Th2RuB10 in Pbam, orthorhombic by r2SCAN meta-GGA -> calculated band gap 0.00 eV
Ag9Cu in C2/m, monoclinic, +2% uniaxial strain along [001], other dimensions held by r2SCAN meta-GGA -> calculated band gap 0.00 eV
Zn2Sn2Sb3As in C2, monoclinic, at 600 K by r2SCAN+rVV10 -> lattice thermal conductivity (a) 5.0 W/(m K), lattice thermal conductivity (b) 4.9 W/(m K), lattice thermal conductivity (c) 4.9 W/(m K)
K2Sb2TeS3 in P1, triclinic by r2SCAN+rVV10 shifted to the HSE06 gap -> refractive index at 589 nm (at 13° from b) 2.38, refractive index at 589 nm (at 40° from c) 3.39, refractive index at 589 nm (at 22° from a) 3.91
CrSnO2 in R-3m, rhombohedral by r2SCAN+U -> formation energy -1.76 eV/atom
Zn2Ga4Al in R-3m, rhombohedral by r2SCAN meta-GGA -> plasma frequency 10.10 eV, rms Fermi velocity 13.6 ×10⁵ m/s, resistivity times mean free path 6.98 ×10⁻¹⁶ Ω m², lowest plasma frequency 10.08 eV, highest plasma frequency 10.16 eV, resistivity times mean free path along best axis 6.89 ×10⁻¹⁶ Ω m²
Ge/Si1−xGex (x = 0.75) heterojunction, strained to Si (001) by HSE06 with spin–orbit coupling -> electron barrier from the first layer into the second -0.117 eV, hole barrier from the first layer into the second 0.270 eV, calculated first layer's gap 0.455 eV, calculated second layer's gap 0.608 eV
BaSn2Te3 in C2/c, (100) surface, 14.0 Å film by r2SCAN meta-GGA -> surface energy 0.21 J/m2
C16H16N6 in P2_1/c, monoclinic by HSE06 hybrid DFT -> calculated least direct gap 1.91 eV, calculated band gap with spin-orbit coupling 1.43 eV
Ca4SnSb in P4/mmm, tetragonal by r2SCAN meta-GGA -> elastic constant (C11) 64.1 GPa, elastic constant (C12) 26.7 GPa, elastic constant (C13) 16.5 GPa, elastic constant (C33) 72.8 GPa, elastic constant (C44) 18.2 GPa, elastic constant (C66) 28.7 GPa
AgCN in P6mm, hexagonal by SevenNet-l3i5+D3(BJ) (machine-learned potential) -> lowest optical phonon at the zone centre (negative if imaginary) 126.8 cm⁻¹
CsScInTe3 in P2_1/m, monoclinic by r2SCAN+rVV10 -> calculated band gap with spin-orbit coupling 0.00 eV
Ag8Cd4MnSn3Se12S4 in Cm, monoclinic by r2SCAN+rVV10 -> density 5.56 g/cm³, energy above competing phases 52 meV/atom, cohesive energy 3.18 eV/atom, states at Fermi level 0.17 per eV per atom
bcc SF6 in Im-3m, cubic by optB86b-vdW -> volume 14.1 Å³/atom; vs measured: SF6 (C2/m): volume 12.64 Å³/atom (diffraction)
Zr3Ir5 in Cmmm, orthorhombic by r2SCAN meta-GGA -> reflectance (450 nm) 52 %, reflectance (550 nm) 54 %, reflectance (633 nm) 55 %, reflectance (650 nm) 55 %
C6PF15 in R-3, rhombohedral by r2SCAN+rVV10 -> volume 12.0 Å³/atom; vs measured: volume 12.85 Å³/atom (100 K, diffraction)
PdPt5Zn6 in P2/m, monoclinic by r2SCAN meta-GGA -> unscreened plasma energy of free electrons 7.01 eV, least unscreened plasma energy over polarisations 6.04 eV, lowest plasmon 16.20 eV, plasmonic quality −ε1/ε2 at 633 nm 0.38, sunlight absorbed by an opaque piece 34 %, daylight through a 10 nm film 31 %
wurtzite AlSb, antimony-on-aluminum antisite by r2SCAN+rVV10 with HSE06 band edges (remark: further charges may be stable) -> transition level above valence band (+2/+1) 0.30 eV, transition level below conduction band (+2/+1) 1.34 eV, transition level above valence band (+1/0) 0.72 eV, transition level below conduction band (+1/0) 0.92 eV, transition level above valence band (0/-2) 1.49 eV, transition level below conduction band (0/-2) 0.15 eV
Ba2Fe7O18 in P-1, triclinic by HSE06 hybrid DFT -> sizes of the largest moments within atomic spheres (Fe) 3.23 μB, sizes of the largest moments within atomic spheres (O) 0.16 μB
Fm-3m Co2FeGa(100) on I4/mmm Gd2BiO2(001) by r2SCAN+rVV10 -> work of separation 2.86 J/m², shortest distance across 2.61 Å, contact potential -1.07 eV
Ag2In2SeS3 in C2, monoclinic by r2SCAN+rVV10 -> mean Bader charge (Ag) 0.40 e, mean Bader charge (In) 1.29 e, mean Bader charge (Se) -0.74 e, mean Bader charge (S) -0.88 e
film of CsS(101) on NaInSe2(10-11) by r2SCAN+rVV10 -> work of separation 0.35 J/m², shortest distance across 2.70 Å, interface dipole -1.21 eV
Ti6Ir5Cu in Immm by r2SCAN meta-GGA -> wavelength (dip in reflectance) 520 nm, reflectance (dip in reflectance) 47 %
PtTe2 in Cmcm, orthorhombic by r2SCAN+rVV10 -> calculated band gap with spin-orbit coupling 0.00 eV; vs measured: PtTe2 (layered 1T, P-3m1): band gap 0.5 eV (monolayer, scanning tunneling spectroscopy)
ZnSe(110) on K2Te(111), fit 2 by r2SCAN+rVV10 with HSE06 band edges -> valence offset (film less substrate) -1.78 eV, conduction offset (film less substrate) -2.22 eV
TaWN in P4/nmm, tetragonal by HSE06 hybrid DFT (remark: doubtful: it includes the strain energy of another functional's geometry) -> formation energy -0.81 eV/atom
Mn2SnS6 in C2/m, monoclinic by r2SCAN+rVV10 -> layer electron affinity 5.39 eV, layer thickness between outermost nuclei 2.86 Å, layer spacing in the crystal 5.73 Å, shortest contact between layers 3.58 Å
TiO2(B) in C2/m, +1.5% uniaxial strain along [001], other dimensions held by HSE06 hybrid DFT -> calculated smallest direct gap 4.542 eV; vs measured: unstrained TiO2 (anatase, I41/amd): smallest direct gap 3.5 eV
SnSi3 in P-4m2, tetragonal, at 0.5 GPa by DFT (PBEsol) (remark: doubtful: the gap is so narrow that the bands may be crossed or inverted) -> calculated band gap 0.09 eV
sulvanite Cu3NbS4 in P-43m, W on Nb's site, in the growth that favours it most by r2SCAN with HSE06 band edges -> formation energy with Fermi level in mid gap 0.30 eV
ZnFeAlO4 in Imma, orthorhombic by r2SCAN+U and HSE06 -> highest polar longitudinal frequency 738 cm-1
Ca2La in Cmcm, orthorhombic by r2SCAN meta-GGA -> volume 41.3 Å³/atom